Computed values

When RbSrH2F (P4/mmm) is calculated with r2SCAN shifted to the HSE06 gap, the zero-frequency electronic refractive index is 1.58, the electronic contribution to the dielectric constant is 2.49, the refractive index n (λ = 589 nm) is 1.61, the long-wavelength Δn is 0.015, the birefringence Δn at 589 nm is 0.020 and the Abbe number (ν_d) is 23.
When Zn2Al2SiGeO8F2 (C2) is calculated with r2SCAN, the formation energy per atom is -2.61 eV atom⁻¹.
We ran r2SCAN on Ti3FeNi2 (No. 65) and found that its average local spin moment of iron inside atom-centered spheres is 1.71 μB.
We ran r2SCAN on La2Ni2Cu3 (C2/m) and found that its ħω_p is 3.15 eV, its root mean square (RMS) electron velocity on the Fermi surface is 4.26 ×10⁵ m/s, its ρλ is 22.4 ×10⁻¹⁶ Ω m², its minimum plasma frequency is 2.11 eV, its maximum plasma frequency is 3.81 eV and its resistivity–mean free path product along the best axis is 16.3 ×10⁻¹⁶ Ω m².
We ran PET-MAD-S 1.6 (machine-learned potential) on Ga2Al2BiSb3 (No. 5) and found that its incompressibility is 48 GPa.
When SrMg3SnN4 (No. 8) is calculated with r2SCAN (remark: signs depend on the cell's orientation), the piezoelectric constant d11 is 13.0 pC/N, the piezoelectric constant d12 is -0.3 pC/N, the piezoelectric constant d13 is -8.5 pC/N, the piezoelectric constant d15 is -9.0 pC/N, the piezoelectric constant d24 is 1.9 pC/N and the piezoelectric constant d26 is 15.2 pC/N.
When Sc2Au8Zn (No. 71) is calculated with r2SCAN, the average Sc Bader charge is 1.73 e, the average Au Bader charge is -0.52 e and the average Zn Bader charge is 0.66 e.
When Ba8As5I (No. 82) is calculated with r2SCAN+rVV10, the Ba 5p PDOS per atom integrated over occupied states is 6.0, the barium 5p band centre (filled states only, valence band top at zero) is -13.22 eV, the As 4s PDOS per atom integrated over occupied states is 1.8, the arsenic 4s band centre (filled states only, valence band top at zero) is -8.75 eV, the As 4p PDOS per atom integrated over occupied states is 5.0 and the arsenic 4p band centre (filled states only, valence band top at zero) is -0.81 eV.
When Ag3ZnAl6 (P-3m1) is calculated with PBEsol, the lowest zone-center optical phonon frequency (negative if imaginary) is 26.58 cm⁻¹.
We ran r2SCAN on La2SiO4(CO3) (No. 2) and found that its ∂E_g/∂p is 42.4 meV/GPa, its computed band gap volume deformation potential is -4.68 eV, its computed volume deformation potential of the minimum direct band gap is -5.20 eV and its inverse volume compressibility is 110 GPa.
When mobile electrons in HfPN3 (No. 15) is calculated with HSE06 + SOC, the thermoelectric power (TEP) at 300 K with doping of 1e+18 per cubic centimetre is -612 μV/K, the thermoelectric power (TEP) at 300 K with doping of 1e+19 per cubic centimetre is -414 μV/K, the thermoelectric power (TEP) at 300 K with doping of 1e+20 per cubic centimetre is -222 μV/K and the thermoelectric power (TEP) at 300 K with doping of 1e+21 per cubic centimetre is -48 μV/K.
When BeCdHgSe3 (No. 8) is calculated with PET-OMAD-S+D3(BJ) (machine-learned potential), the isotropic shear modulus μ (Hill approximation) is 20.41 GPa, the E_Hill is 55.19 GPa, the polycrystalline Poisson's ratio ν (Hill average) is 0.352, the polycrystalline longitudinal elastic wave velocity v_l is 3.656 km/s, the transverse sound velocity v_t of the polycrystalline aggregate is 1.746 km/s and the Debye characteristic temperature from elastic data is 205.2 K.
When Mg3Rh (No. 59) is calculated with r2SCAN, the cell volume per atom is 17.3 A^3/atom. Experiment gives Mg3Rh (P63cm) a volume of 18.62 Å³/atom (diffraction).
When rhombohedral cesium germanium chloride (No. 160) is calculated with r2SCAN+D4, the cell volume per atom is 31.9 A^3/atom.
We ran HSE06 + SOC on mobile electrons in KAg2SbS4 (No. 121) and found that its thermoelectric power (TEP) at 900 K with doping of 1e+18 per cubic centimetre is -474 μV/K, its thermoelectric power (TEP) at 900 K with doping of 1e+19 per cubic centimetre is -280 μV/K and its thermoelectric power (TEP) at 900 K with doping of 1e+20 per cubic centimetre is -115 μV/K.
We ran PET-MAD-S 1.6 (machine-learned potential) on Cd5Hg2Se7 (No. 160) and found that its cell volume per atom is 29.1 A^3/atom.
When NbPt2SSe5 (No. 156) is calculated with rev-vdW-DF2, the formation energy per atom is -0.54 eV atom⁻¹.
We ran r2SCAN on grossite (calcium dialuminate) and found that its rms displacement of Ca along the a axis at 298 K is 0.089 Å, its b-axis RMS displacement of Ca at 298 K is 0.086 Å, its root mean square atomic displacement (Ca, ∥ c, 298 K) is 0.081 Å, its rms displacement of Al along the a axis at 298 K is 0.072 Å, its b-axis RMS displacement of Al at 298 K is 0.069 Å and its root mean square atomic displacement (Al, ∥ c, 298 K) is 0.071 Å.
We ran r2SCAN on NaP3O8 (C2/m) and found that its cell volume per atom is 10.9 A^3/atom.
We ran HSE12s on Al2Ti2O7 (Fd-3m) and found that its computed minimum vertical band gap is 2.418 eV.
We ran r2SCAN on SrCuAlS3 (No. 11) and found that its incompressibility is 66 GPa.
When La4Ga2Si5 (P2/m) is calculated with r2SCAN, the mean La Bader volume is 23.4 Å³, the mean Ga Bader volume is 21.2 Å³ and the mean Si Bader volume is 24.5 Å³.
When silver phosphate (No. 121) is calculated with HSE06, the electronic contribution to the dielectric constant is 3.50, the n is 1.87, the Δn is 0.006, the below-gap reflectance is 0.092 and the high-frequency polarizability α_∞ is 12.4 Å³ per formula unit. In the lab, Ag3PO4 (cubic, H2_1 type) shows a refractive index of 1.975 (at 589 nm).
When C15H11FO (No. 2) is calculated with r2SCAN+rVV10, the mean C Bader volume is 10.6 Å³, the mean H Bader volume is 6.1 Å³, the mean O Bader volume is 17.8 Å³ and the mean F Bader volume is 16.5 Å³.
When ZnIn2Te2Se2 (No. 5) (T/K = 600) is calculated with r2SCAN+rVV10, the median free path ℓ of the phonons that carry heat is 31 nm, the median v_g (heat carriers) is 1.6 km/s and the median lifetime of heat-carrying phonons is 17 ps.
We ran r2SCAN on the BaHf(BO3)2 (0001) surface (No. 148) and found that its surface ionization potential is 4.31 eV.
We ran Boltzmann equation in PET-MAD, on a structure that the potential relaxed and DFT didn't, with Rh's mass set to 192.2 on RhIrP2Te2 (No. 4) (temperature: 300, mass of: Rh, mass: 192.2) and found that its average κ_L at 300 K (MLIP, BTE, one element's mass modified) is 28.28 W/m-K, its phonon thermal conductivity κ_ph in the best heat-conducting direction at 300 K with the mass of one atomic species altered (Boltzmann transport, machine learning interatomic potential) is 30.71 W/m-K, its smallest principal value of the MLIP-based BTE lattice thermal conductivity tensor at 300 K with the mass of one element artificially altered is 25.34 W/m-K, its κ_lat anisotropy (max/min) at 300 K from the phonon BTE using an ML potential, with mass substitution on one element is 1.21, its MLIP-BTE mean phonon thermal conductivity κ_ph at 300 K with no isotopic disorder and the atomic mass of one element replaced is 29.99 W/m-K and its average fractional linewidth Γ/ω at T = 300 K from the ML-potential phonon BTE with a fictitious mass for one atomic species is 0.21 %.
We ran r2SCAN+rVV10 on BiMnIn2S6 (No. 11) and found that its effective mass of holes at 12° to the c-axis is 3.4 m0, its m_h* along b is 3.5 m0 and its valence-band hole effective mass at an angle of 12° to the reciprocal axis a* is 13 m0.
We ran LDA on ZrTaI6 (P-31m) (remark: doubtful: it includes the strain energy of another functional's geometry) and found that its formation energy per atom is -1.03 eV atom⁻¹.
We ran PBEsol+DMFT on IrCo3Si2 (No. 26) and found that its largest long-lived d-shell local moment in the paramagnetic state is 0.420 μB and its maximum instantaneous local moment of a d shell is 1.444 μB.
We ran r2SCAN on RbKCd3O4 (No. 8) and found that its energy above the convex hull is 34 meV atom⁻¹, its atomisation energy per atom is 3.03 eV atom⁻¹ and its crystallographic density D_x is 5.20 g/cm^3.
We ran r2SCAN on chalcopyrite InGaP2 (remark: signs depend on the cell's orientation) and found that its piezoelectric polarisation per unit strain, e14 is -0.04 C/m² and its piezoelectric polarisation per unit strain, e36 is -0.05 C/m².